According to r2SCAN, B2O3-II has a cell volume per atom of 7.5 Å3/atom. In experiments on B2O3 (P3121), the volume is 9.05 Å³/atom (diffraction). At the PBEsol+Gutzwiller level, Hf4Ti2C (R-3m) shows a mass enhancement in the Gutzwiller approximation of 1.02, a γ per f.u. (Gutzwiller) of 11.5 mJ/(mol K²) and an RMS local magnetic moment along one axis on the most magnetic site (Gutzwiller approximation) of 1.51 Bohr magnetons. According to PET-OMat-S (machine-learned potential), GeTe (Pnma) has a formation energy per atom of -0.09 eV atom⁻¹. Experiment gives GeTe (R3m) a formation enthalpy of -7.8 kcal/mol (298 K). According to r2SCAN, InAlS3 (Cc) has an optical dielectric constant calculated with r2SCAN of 5.04. At the PBEsol level, GaAlN2 (R-3m) shows a cell parameter a of 2.927 Å, a lattice parameter c of 14.34 Å, a density of 5.841 g/cc, an average nearest-neighbor distance of 2.056 Å, a shortest bond length from N to its first coordination sphere of 2.042 Å and a maximum distance from N to its first-shell neighbors of 2.098 Å. At the r2SCAN level, the K-Pt-In-Ga compound KPt2In6Ga3 (P6/mmm) shows a density of 8.04 g/cc, a crystal binding energy relative to isolated atoms of 3.34 eV atom⁻¹ and a N(E_F) of 0.234 per eV per atom. At the r²SCAN+rVV10 level, KBi (P21/c) shows a density of 5.15 g/cc, an energy relative to the most stable decomposition products of -24 meV atom⁻¹ and a crystal binding energy relative to isolated atoms of 2.21 eV atom⁻¹. According to r²SCAN+U, LaBiNi2O6 (P21/m) has a net magnetization of 0.00 μB per atom. At the PBE level, ThIrAs (P63/mmc) shows a net magnetization of 0.00 μB per atom. According to PBE, barium aluminum zirconium oxide (BaAl2ZrO6) (R32) has a conduction-band effective mass of 0.88 m₀. At the PBE level, Cs2GeF6 (Fm-3m) shows a lowest zone-center optical phonon frequency (negative if imaginary) of 55.47 cm⁻¹, a mean electronic dielectric constant ε_∞ of 2.018, an orientationally averaged refractive index in the long-wavelength limit of 1.421 and a n_e − n_o of 0.000. At the r2SCAN level, copper scandium sulfide (Cu3ScS4) (R3m) shows a net magnetization of 0.00 μB per atom. At the GLLB-SC level, zinc-blende ZnO shows a conduction-band effective mass of 0.23 m₀. Experiment gives ZnO (P63mc) an electron mass of 0.27 m_e (mean value). According to r²SCAN+rVV10, barium zinc antimonide (BaZnSb2) (I4/mmm) has a cell volume per atom of 29.7 Å3/atom. According to r2SCAN, the Rh-Be compound Rh3Be4 (R-3) has a cell volume per atom of 10.2 Å3/atom. According to r²SCAN+rVV10, BiTeBr (Pnma) has a density of 6.72 g/cc, an energy relative to the most stable decomposition products of 61 meV atom⁻¹ and a crystal binding energy relative to isolated atoms of 2.66 eV atom⁻¹. As measured, BiTeBr (P3m1) has a density of 6.65 g/cm³.